First-principles data

At the PET-OMat-S (machine-learned potential) level, Fe5Sn [P4/mmm] (remark: without LO-TO splitting) shows an ω_max(Γ) of 271 cm-1.
According to r2SCAN+rVV10, MoSeS [P-3m1] (remark: without LO-TO splitting) has an ω_max(Γ) of 445 cm-1. Experimentally, MoSeS (Janus 2H-type monolayer, P3m1) has a highest zone-centre phonon of 441 cm⁻¹ (monolayer, 298 K, Raman).
At the r2SCAN level, bismuth(III) oxide [R-3c] (remark: has imaginary modes; without LO-TO splitting) shows an ω_max(Γ) of 534 cm-1.
According to r2SCAN, H6PdSr [R-3m] (-2.25% [0001] uniaxial strain, lateral dimensions fixed) (remark: without LO-TO splitting) has an ω_max(Γ) of 2041 cm-1.